r2SCAN meta-GGA gives RbK2MnH6 (Fm-3m) an electron effective mass of 1.50 mₑ. HSE06 hybrid DFT predicts that a cubic ZnSe (110)/tetragonal AlInAs2 (100) [zincblende (110)] junction (remark: not checked against measurements) has a valence band offset of ZnSe with respect to AlInAs2 of -0.97 eV and a conduction band offset of ZnSe with respect to AlInAs2 of -0.04 eV. PET-OMAD-S (machine-learned potential) predicts that ScHfW4 (F-43m) has a lowest zone-center optical phonon frequency (negative if imaginary) of 125.5 cm-1. HSE06, without spin-orbit coupling gives CuPN2 (I-42d) a calculated photodiode Eg of 3.27 eV. r²SCAN+rVV10 predicts that R-3 ZnGeO3(0001) on R-3c Al2O3(0001) has an interfacial work of separation of 2.73 J/m², a minimum atom–atom distance between film and substrate of 2.09 angstrom and a dipole potential step across the interface of -1.40 eV. r2SCAN meta-GGA predicts that Hf3ZrO8 (P-1) has an isochoric specific heat capacity (298 K) of 0.299 J/(g K). When NbI5 (P-1) is measured, the volume is 37.95 Å³/atom (diffraction). r²SCAN+D3 gives NbI5 (P-1) a volume of 39.1 Å³ per atom. r2SCAN meta-GGA gives Sc4PdZnGa2 (R-3m) a free-carrier plasma frequency of 3.25 eV, a root-mean-square Fermi velocity of 4.13 ×10⁵ m/s, a product of resistivity and mean free path of 20.3 ×10⁻¹⁶ Ω m², a lowest Drude plasma frequency of 3.18 eV, a largest principal value of ωp of 3.38 eV and a product of bulk resistivity and mean free path (ρ0λ) along the optimal axis of 19.0 ×10⁻¹⁶ Ω m². r²SCAN+U gives NaNpF4 (I41/amd) a calculated direct band gap of 2.69 eV and a calculated band gap with SOC of 2.35 eV. r²SCAN+U predicts that SrFeNpO5 (C2/c) has a Js of 0.48 T. r²SCAN with HSE06 band edges predicts that H at an interstitial site in Ca3MgO4 (Cmmm) (in the growth that favours it most) has a midgap formation energy of 1.34 eV. r²SCAN+rVV10 with HSE06 band edges gives an In antisite on the Bi site in BiInSe3 (R3m) (in the growth that favours it most) (remark: further charges may be stable) a midgap formation energy of 0.03 eV. r2SCAN meta-GGA gives Sc2HfNiIr2Al3 (Amm2) a principal EFG component Vzz at the Sc site of 2.47 ×10²¹ V/m², a Sc quadrupolar asymmetry parameter ηQ of 0.35, a Sc quadrupolar coupling constant CQ (absolute value) of 13.2 MHz and a Sc NQR frequency ν_NQR (highest line) of 2.78 MHz. r²SCAN+D3(BJ) predicts that CaSbS2Br (C2/m) has a lowest zone-center optical phonon frequency (negative if imaginary) of 28.99 cm-1, a Tr(κL)/3 at room temperature of 1.511 W/m-K and an isotopically pure lattice thermal conductivity κ_pure at room temperature, averaged over x, y and z of 1.517 W/m-K. PBEsol+DMFT gives AgCuF6 (C2) a largest screened d-shell local moment in the paramagnetic phase of 0.271 Bohr magnetons and a max. d-shell μ_inst of 0.962 Bohr magnetons. r2SCAN meta-GGA predicts that LiZnF3 (R3c) has an electron DOS mass mde of 0.55 mₑ, a NC (300 K) of 1e+19 cm^-3, a ΔE to next CB of 4.60 eV, a hole effective mass mh* of 3.0 mₑ, a m*_DOS,h of 14 mₑ and a NV (300 K) of 1.4e+21 cm^-3.